Simulation summary

## C12H14N4O6Zn [#2]
r2SCAN+rVV10 results
calculated least direct gap: 2.75 eV

## K5CuO4 [#15]
r2SCAN+U results
calculated least direct gap: 1.92 eV

## galena (PbS) [#225]
r2SCANh results
calculated least direct gap: 1.01 eV
experiment: smallest direct gap 0.41 eV (rocksalt, 300 K, direct)

## Ra2YNbO6 [Fm-3m]
HSE results
calculated least direct gap: 4.50 eV
calculated band gap with spin-orbit coupling: 4.48 eV
calculated least direct gap with spin-orbit coupling: 4.50 eV

## Ta4CaO11 [#182], on the r2SCAN structure
B3LYP results
calculated least direct gap: 5.52 eV
experiment: band gap 4.4 eV (powder)

## Cs2CO3 [P21/c]
GGA-PBEsol results
calculated least direct gap: 3.42 eV

## PdTe2O5 [#15]
r2SCAN+rVV10 results
calculated least direct gap: 1.05 eV
calculated band gap with spin-orbit coupling: 1.03 eV

## V2SrO6 [#62]
GW (G0W0@r2SCAN) results
calculated least direct gap: 4.78 eV
quasiparticle weight at valence top: 0.73
quasiparticle weight at conduction bottom: 0.73
calculated band gap with spin-orbit coupling: 4.74 eV
calculated least direct gap with spin-orbit coupling: 4.77 eV

## VFeAsO6 [#102]
HSE results
calculated least direct gap: 2.97 eV

## InAs
r2SCANh results
calculated least direct gap: 0.53 eV
experiment: band gap 0.35 eV (zincblende, 300 K)

## BePo [F-43m]
HSE06+D3 results
calculated least direct gap: 2.87 eV
calculated band gap with spin-orbit coupling: 1.22 eV
density: 7.67 g/cm³
energy above competing phases: -86 meV/atom
experiment: density 7.3 g/cm³ (sphalerite)

## TlCsSiSe3 [#2]
HSE results
calculated least direct gap: 2.88 eV
calculated band gap with spin-orbit coupling: 2.56 eV
calculated least direct gap with spin-orbit coupling: 2.75 eV

## SnZrCl6 [#148]
HSE results
calculated least direct gap: 3.19 eV
calculated band gap with spin-orbit coupling: 3.07 eV
calculated least direct gap with spin-orbit coupling: 3.16 eV

## Cs3Ac(AsO4)2 [P-3m1]
HSE results
calculated least direct gap: 5.63 eV
calculated band gap with spin-orbit coupling: 5.57 eV
calculated least direct gap with spin-orbit coupling: 5.57 eV

## CeSiBO5 [P31]
HSE results
calculated least direct gap: 4.69 eV

## Mg4CaTe5 [#82]
HSE results
calculated least direct gap: 3.42 eV
calculated band gap with spin-orbit coupling: 3.15 eV

## C14H24Cl2N4O10 [#2]
HSE results
calculated least direct gap: 5.23 eV
calculated band gap with spin-orbit coupling: 5.23 eV

## CdZnP4 [P41]
HSEsol results
calculated least direct gap: 2.20 eV
calculated band gap with spin-orbit coupling: 2.07 eV
density: 3.98 g/cm³
energy above competing phases: 14 meV/atom

## linarite (PbCuSO6H2)
r2SCAN+rVV10 results
calculated least direct gap: 2.18 eV
calculated band gap with spin-orbit coupling: 1.41 eV

## Zn4Si2O7(OH)2·H2O [#44]
HSE results
calculated least direct gap: 5.46 eV
calculated band gap with spin-orbit coupling: 5.23 eV

## C12H20O2 [#4]
HSE results
calculated least direct gap: 5.79 eV
calculated band gap with spin-orbit coupling: 5.78 eV

## HfRbCsSe3 [#15]
r2SCAN+rVV10 results
calculated least direct gap: 2.26 eV
calculated band gap with spin-orbit coupling: 2.08 eV

## AcTeF [#194]
r2SCAN+rVV10 results
calculated least direct gap: 1.71 eV
calculated band gap with spin-orbit coupling: 1.41 eV

## GaSr2AsSe5 [#36]
r2SCAN+rVV10 results
calculated least direct gap: 1.72 eV